Calculated properties

Experiment gives CdP2 (phase not stated) a band gap of 1.93 eV (approximate). With PBEsol, we obtain for α-cadmium diphosphide a calculated E$_{g}$ of 1.34 eV.

Calculations on In3GaAl4SbAs7 [Pm] (+1.2% biaxial strain in the (100) plane) with r2SCAN0 yield a calculated E$_{g}$ of 1.67 eV.

With HSE06, we obtain for CsRhUSe$_{3}$ [Cmcm, No. 63] a calculated E$_{g}$ of 0.00 eV.

When LiInTe2 (I-42d) is measured, the band gap is 1.46 eV (chalcopyrite). Calculations on chalcopyrite lithium indium ditelluride [I$\bar{4}$2d, No. 122] (geometry from r2SCAN plus rVV10 nonlocal correlation) with HSE06 yield a calculated E$_{g}$ of 2.28 eV.

With r2SCAN+rVV10, we obtain for Ca$_{3}$Bi$_{2}$O [Cmcm, No. 63] a calculated E$_{g}$ of 0.00 eV.

With HSE12s+SOC, we obtain for AlGeSb [P$\bar{3}$m1, No. 164] (fixed GaGeSb cell) a calculated E$_{g}$ of 0.00 eV.

With HSEsol, we obtain for BeSiO$_{3}$ [Aem2, No. 39] a calculated E$_{g}$ of 7.51 eV.

Calculations on C$_{14}$H$_{18}$N$_{4}$O$_{2}$ [P$\bar{1}$, No. 2] with r2SCAN+rVV10 yield a calculated E$_{g}$ of 1.74 eV.

With HISS, we obtain for ordered W$_{0.5}$Mo$_{0.5}$Si$_{1.25}$Ge$_{0.75}$ [I4mm, No. 107] a calculated E$_{g}$ of 0.00 eV.

Calculations on TiNbO$_{4}$ [I4$_{1}$md, No. 109] with GW (G0W0@HSE06) yield a calculated E$_{g}$ of 1.48 eV.

Calculations on RbAlCl$_{6}$ [P1, No. 1] with HSE06 yield a calculated E$_{g}$ of 4.29 eV.

Experiment gives bulk CoGe2 (phase not stated) a band gap of 0 eV (metallic, no gap). Calculations on a (100) slab of cobalt digermanide (CoGe$_{2}$) [C2/m, No. 12] (3.6 Å slab) with HSE06 yield a calculated E$_{g}$ of 0.00 eV.

Calculations on Fe$_{3}$CoPd$_{2}$Ni$_{6}$ [P4mm, No. 99] (+1.5% (110) biaxial strain) with HSEsol yield a calculated E$_{g}$ of 0.00 eV.

With HSE06, we obtain for C$_{4}$H$_{2}$Cl$_{2}$N$_{2}$S [P2$_{1}$/c, No. 14] a calculated E$_{g}$ of 3.36 eV.

Calculations on Sr2InNbO6 [P21/c] with PBE0 yield a calculated E$_{g}$ of 6.11 eV.

Experimentally, PdSe (B34, P42/m) has a band gap of 0.2 eV (polycrystal, thermal gap, n-type). Calculations on palladium monoselenide (PdSe) [P4$_{2}$/mbc, No. 135] with optB86b-vdW yield a calculated E$_{g}$ of 0.14 eV.

Calculations on Sn$_{2}$HgSeTe$_{2}$ [I4/mmm, No. 139] with HSE06 yield a calculated E$_{g}$ of 0.00 eV.

With r²SCAN, we obtain for Y$_{2}$In$_{3}$Ge [Pmm2, No. 25] a calculated E$_{g}$ of 0.00 eV.

With v2-sregTM, we obtain for BaPd$_{2}$Cd [Pmmn, No. 59] a calculated E$_{g}$ of 0.00 eV.

With HSE06, we obtain for C$_{17}$H$_{13}$ClO$_{6}$ [P$\bar{1}$, No. 2] a calculated E$_{g}$ of 4.94 eV.

With HSE06, we obtain for LiTa$_{3}$O$_{8}$ [P2$_{1}$/c, No. 14] a calculated E$_{g}$ of 5.25 eV.

With PBEsol+SOC, we obtain for TiRuPdGa [I$\bar{4}$m2, No. 119] a calculated E$_{g}$ of 0.00 eV.

With HSE06, we obtain for BiCdNpO6 [P-31c] a calculated E$_{g}$ of 2.01 eV.

Calculations on CaNi3As2 [C2/m] with r²SCAN yield a calculated E$_{g}$ of 0.00 eV.

Calculations on SiSF8 [R3] with HSE06 yield a calculated E$_{g}$ of 7.17 eV.

Calculations on zinc tin nitride (ZnSnN$_{2}$) [P$\bar{4}$m2, No. 115] with r²SCAN yield a calculated E$_{g}$ of 0.32 eV.

Measurements on Bi12SiO20 (I23) find a band gap of 3.25 eV (single crystal, spectroscopic ellipsometry). Calculations on Bi12SiO20 [I23] (on the r2SCAN structure) with HSE06 with spin-orbit coupling yield a calculated E$_{g}$ of 3.24 eV.

With PBEsol+DMFT, we obtain for ZrCoGa [P$\bar{6}$2m, No. 189] a calculated E$_{g}$ of 0.00 eV.

With HSE06+D3, we obtain for Ca$_{2}$Al$_{2}$S$_{5}$ [P$\bar{3}$m1, No. 164] (fixed Ca$_{2}$Al$_{2}$Se$_{5}$ cell) a calculated E$_{g}$ of 2.26 eV.

With r2SCAN+SOC, we obtain for YPd$_{2}$Al [P6$_{3}$/mmc, No. 194] a calculated E$_{g}$ of 0.00 eV.

With PBEsol, we obtain for CrWMn2O8 [C2/m] (2 + 2 superlattice) a calculated E$_{g}$ of 0.00 eV.

Calculations on Be$_{3}$HgZn$_{2}$Te$_{6}$ [P3m1, No. 156] with DD-r2SCANH yield a calculated E$_{g}$ of 1.75 eV.